| Compound | Symmetry | System | Theory | Remark | Result | experiment |
|---|---|---|---|---|---|---|
| tetragonal InTe | I4/mcm | - | HSE06+SOC | - | undoped conductivity over relaxation time (a, 300 K) 0.14 ×10¹⁸ per Ω m s; undoped conductivity over relaxation time (a, 600 K) 1.5 ×10¹⁸ per Ω m s; undoped conductivity over relaxation time (a, 900 K) 4.2 ×10¹⁸ per Ω m s; undoped conductivity over relaxation time (c, 300 K) 0.089 ×10¹⁸ per Ω m s; undoped conductivity over relaxation time (c, 600 K) 0.91 ×10¹⁸ per Ω m s; undoped conductivity over relaxation time (c, 900 K) 2.6 ×10¹⁸ per Ω m s | - |
| monoclinic Ag₂In₂Se₃S | Pm, #6 | - | PET-OMat-S (machine-learned potential) | - | shear modulus (Hill average) 12.11 GPa; Young's modulus (Hill average) 32.97 GPa; highest zone-centre vibration of the computed cell 316.8 cm⁻¹; energy of mixing from AgInS2 and AgInSe2 in the Pmn21 structure -3.368 meV/atom; Poisson's ratio (Hill average) 0.361; longitudinal speed of sound in a polycrystal 3.261 km/s | - |
| Np2O5Cl4 | P-1 | - | r²SCAN+rVV10 | - | mean Bader basin volume (Np) 14.8 Å³; mean Bader basin volume (O) 16.5 Å³; mean Bader basin volume (Cl) 30.7 Å³ | - |
| SnC5ONH4SCl | P-1 | - | r²SCAN+rVV10 | - | electron mass (at 3° from [01−1]) 3.0 m_e; electron mass (at 17° from a) 5.5 m_e; electron mass (at 7° from [1−1−1]) 12 m_e | - |
| orthorhombic Fe₄Ni₅Zn(015) surface | Pmmm, #47 | - | DFT-r2SCAN | - | work function 4.87 eV | - |
| monoclinic Ba₂Ca₂SeSTe₂ | Pm, #6 | 1 + 1 superlattice | DFT-PBEsol | - | volume 32.1 Å³ per atom | - |
| orthorhombic Cr₅Ir | Cmmm, #65 | - | DFT-r2SCAN | - | permittivity at 633 nm (ε1) 3.2; permittivity at 633 nm (ε2) 25 | - |
| monoclinic CsRuP₂O₇ | C2, #5 | - | DFT-r2SCAN | - | site moments (Ru) 0.63 μB | - |
| monoclinic SrTiGe₂O₇ | C2, #5 | at 600 K | DFT-r2SCAN | - | cubic forces at classical thermal displacements percent of harmonic 21; four phonon percent of heat carrying phonons scattering 18; tunnelling percent of conductivity 34 | - |
| rhombohedral Ca₂LaNi₃Pt₆ | R-3m, #166 | - | r²SCAN+SOC | - | spin magnetisation 0.09 T | - |
| NaH | Fm-3m | - | DFT-r2SCAN | - | rms displacement along one axis at 298 K (Na) 0.133 Å; rms displacement along one axis at 298 K (H) 0.172 Å | - |
| trigonal SrPuNbO₆ | P-31c, #163 | - | DFT-r2SCAN | - | energy of formation -3.09 eV per atom | - |
| orthorhombic Th₄TiN₅ | Immm, #71 | - | DFT-PBEsol | - | net moment 0.00 μB per atom | - |
| fresnoite-type Na₂VO(P₂O₇) | - | - | r²SCAN+U and HSE06 | has imaginary modes | electronic permittivity 2.53; refractive index 1.59; birefringence 0.060; reflectance below the gap 0.052; electronic polarisability 13.4 Å³ per formula unit; highest polar longitudinal frequency 1271 cm-1 | - |
| rhombohedral YCuS₂ | R-3m, #166 | - | r²SCAN+rVV10 | - | nearest neighbours (Cu–S) 2.11 Å; nearest neighbours (Y–S) 2.73 Å | - |
| hexagonal molybdenum(VI) oxide | P6₃, #173 | - | DFT-r2SCAN | without LO-TO splitting | top optical phonon 986 cm⁻¹ | MoO3 (orthorhombic alpha, Pnma): highest zone-centre phonon 994 cm⁻¹ (powder, micro-Raman) |